r²SCAN+rVV10 run on alpha-MnTe [P63/mmc] finished: shear modulus = 27 GPa, Young's modulus = 69 GPa [expt.: MnTe (F-43m): Young's modulus 34 GPa (film, nanoindentation on the)]
r2SCAN meta-GGA run on RbPO3 [Pnma] finished: mean electron effective mass = 0.51 electron masses
a photodiode's simulation (drift-diffusion, with HSE06's gap and carriers and r²SCAN+rVV10's spectrum) run on Cd2ZnS3 [Imm2] (remark: for evenly absorbed light, since the calculation absorbs none) finished: saturation current density = 795.6 A/cm²
r²SCAN+rVV10 run on orthorhombic SrHfO3(001)/rhombohedral Ba2BiSbO6(10-14) finished: work of separation = 2.39 J/m², shortest distance across = 2.04 Å, interface dipole = -0.09 eV
r2SCAN meta-GGA run on WB2 [R-3m] finished: states at Fermi level with spin-orbit coupling = 0.31 per eV per atom, cohesive energy with spin-orbit coupling = 6.98 eV/atom
r²SCAN+rVV10 with HSE06 band edges run on tetragonal PbTiO3(100) with a hexagonal Al5C3N(0001) overlayer finished: valence offset (film less substrate) = 1.28 eV, conduction offset (film less substrate) = 0.72 eV
r²SCAN with spin–orbit coupling run on Cd4Te2SeS [I-42m], positive charge carriers (holes) (remark: The undoped crystal's own electrons and holes change the coefficient by 10 μV/K or more up to 10¹⁸ per cm³ at 900 K, and the second set's often at heavier doping and lower temperature too. Those values hang on the gap, and on giving electrons and holes the same relaxation time. r2SCAN usually makes a gap too narrow. HSE06 gives these bands a gap of 1.16 eV) finished: Seebeck coefficient at 300 K (doping 1e+18 per cm³) = 399 μV/K, Seebeck coefficient at 300 K (doping 1e+19 per cm³) = 223 μV/K, Seebeck coefficient at 300 K (doping 1e+20 per cm³) = 115 μV/K, Seebeck coefficient at 300 K (doping 1e+21 per cm³) = 43 μV/K
r2SCAN meta-GGA run on LiInW2O8 [C2/c], (010) surface, 4 O termination above In finished: tensile surface stress averaged over directions = 0.8 N/m